DFT results

Mo1 O8 V2 [C2, #5] by DFT (r2SCAN) -> magnetic moment per atom 0.00 μB per atom
AlB2-type scandium diboride, +0.8% biaxial strain parallel to (101̄0) by DFT (PBEsol) -> DOS within ~0.2 eV of E_F 0.311 states/eV per atom, Fermi-surface average of v_F 6.029 10⁵ m/s, direction-averaged Drude plasma frequency 5.630 eV, orientationally averaged ρλ figure of merit 9.735 10⁻¹⁶ Ω m², E_strain 1.974 meV per atom, ⟨σ_∥⟩ (tension positive) 3.945 GPa
Mo1 Pt4 Ru1 Si6 [Pm, #6] by PET-OMat-S (machine-learned potential) -> minimum optical phonon frequency ω_min at the Γ point (imaginary modes negative) 44.07 cm⁻¹
Ge3 La1 Ti1 [P6₃/mmc, #194] by DFT (r2SCAN) -> density 6.58 g cm⁻³, energy relative to competing phases -57 meV per atom, E_coh 4.83 eV atom⁻¹, DOS at the Fermi level 0.25 per eV per atom
Au2MnIn [Fm-3m] by DFT (PBE) -> mean atomic volume 18.3 Å3/atom
Be1 Ge1 Mn1 [P6₃/mmc, #194] by DFT (r2SCAN) -> density 5.88 g cm⁻³, energy relative to competing phases 169 meV per atom, E_coh 3.64 eV atom⁻¹, DOS at the Fermi level 0.18 per eV per atom
KLiSiF6 [P312] by hybrid DFT (HSE06) -> calculated energy band gap 9.73 eV
Be1 Eu1 Si1 [P6₃/mmc, #194] by r2SCAN+rVV10 -> maximum local magnetic moment 6.72 Bohr magnetons, J_s 1.41 T, magnitude of the spin polarisation of the Fermi-level density of states 94 %, min(E_non-FM) − E_FM 78.8 meV per magnetic atom
Cu1 S1 Tl1 [Pnma, #62] by r2SCAN+rVV10 -> magnetic moment per atom 0.00 μB per atom
4H-Ag [P63/mmc], -4.5% biaxial strain in the (0001) plane by SCC-DFTB (tight binding) -> DOS within ~0.2 eV of E_F 0.312 states/eV per atom, Fermi-surface average of v_F 12.25 10⁵ m/s, E_strain 44.75 meV per atom, ⟨σ_∥⟩ (tension positive) -8.847 GPa
Ge1 Pt1 Zr1 [F4̄3m, #216] by DFT (PBEsol) -> bulk elastic modulus 157 GPa
CsCl-type HfRu by DFT (PBEsol) -> C44 85.51 GPa, VRH Poisson's ratio 0.291, longitudinal sound velocity v_l (polycrystalline) 5.024 km/s, shear sound speed (polycrystalline) 2.726 km/s, Debye temperature derived from elastic moduli 356.2 K
Fe1 Ni1 O5 P1 [Pnma, #62] by r2SCAN+U -> formation energy per atom -2.00 eV atom⁻¹
Cd1 Li1(001) surface [Fd3̄m, #227], 11.3 Å thick layer by PBE+D3(BJ) -> work function φ 3.35 eV
cubic struvite analogue CsMgAsO₄·6H₂O by r2SCAN+rVV10 -> density 2.59 g cm⁻³, energy relative to competing phases -12 meV per atom, E_coh 3.89 eV atom⁻¹ [lab value: density = 2.54 g/cm³ (291.35 K)]
Ni4Al3In [Im-3m] by DFT (PBEsol) -> minimum optical phonon frequency ω_min at the Γ point (imaginary modes negative) 84.88 cm⁻¹
Co1 Dy1 In5 [P4/mmm, #123] by DFT (r2SCAN) -> density 8.62 g cm⁻³, energy relative to competing phases 0 meV per atom, DOS at the Fermi level 0.33 per eV per atom
Mo2 Nb7 Pd1 [R3̄m, #166], wavelength: 633, thickness: 10 by DFT (r2SCAN) -> smallest principal value of ħω_p 4.12 eV, E_p,mid/E_p,max of the three principal plasma energies 1, power reflection coefficient at 633 nm 69 %, plasmonic quality factor −ε_1/ε_2 at 633 nm 0.60, CIE L* 83, color coordinate a* 2
cubic barium dichloride, under 6 GPa pressure by hybrid DFT (HSE06) -> calculated energy band gap 6.98 eV
RuICl7 [C2] by r2SCAN+rVV10 (remark: the magnetic order is undecided) -> magnetic moment per atom 0.00 μB per atom
Ge1 Na2 Se4 Zn1 [Pc, #7] by r2SCAN+rVV10 -> magnetic moment per atom 0.00 μB per atom
N1 Sb1 Ti2 [P6₃/mmc, #194] by DFT (r2SCAN) -> density 6.63 g cm⁻³, energy relative to competing phases 103 meV per atom, E_coh 5.33 eV atom⁻¹, DOS at the Fermi level 0.46 per eV per atom
Cs1 Na1 Te1 [P4/nmm, #129] by the RPA on the volume (on PBEsol's orbitals) -> V_RPA 39.64 Å3/atom
Tl₃VO₄ (thallium(I) orthovanadate) [Pmc2₁, #26], spin polarization neglected by DFT (r2SCAN) -> density 7.67 g cm⁻³, E_coh 4.44 eV atom⁻¹
W2Nb [I4/mmm] by DFT (PBEsol) -> DOS within ~0.2 eV of E_F 0.383 states/eV per atom, Fermi-surface average of v_F 8.584 10⁵ m/s, direction-averaged Drude plasma frequency 7.137 eV, Drude plasma frequency for light polarized in the basal plane 7.356 eV, intraband plasma frequency ω_p (E ∥ c) 6.677 eV, orientationally averaged ρλ figure of merit 9.226 10⁻¹⁶ Ω m²
wurtzite zinc(II) sulfide by DFT (r2SCAN) -> orientationally averaged effective hole mass (harmonic average) 0.479 m₀ [lab value: hole mass = 0.49 m_e (in the basal plane, top)]
Ca1 Ga1 Li1 [Pnma, #62], wavelength: 350, thickness: 10 by DFT (PBEsol) -> b* 3, chroma 3, solar-weighted absorptance of a planar surface 31 %, visible light transmittance of a film 10 nm thick 37 %, spectral bandwidth of optical hyperbolicity 0.00 eV, polarization contrast in reflectance at 350 nm 19 points
TcCoSi [Pnma] by DFT (r2SCAN) -> mean atomic volume 12.0 Å3/atom
zincblende indium monophosphide [F4̄3m, #216], under uniaxial strain of +2% in the [111] direction by DFT-LDA -> calculated smallest direct gap 0.475 eV [lab value: unstrained InP (sphalerite, F-43m): band gap = 1.35 eV (at Γ)]
Ba8 Hf1 O24 Sn7 [I4/mmm, #139], gap: G0W0, wavelength: 589, thickness: 500 by DFT (r2SCAN) -> calculated E_P at the smallest direct gap 0.00 eV
Mg2 Nb1 Sn2 Ti1 [P4̄m2, #115] by DFT (r2SCAN) -> magnetic moment per atom 0.00 μB per atom
ZnGaON [Pmc21] by r2SCAN, averaged at 300 K -> average effective mass of holes 1.01 m₀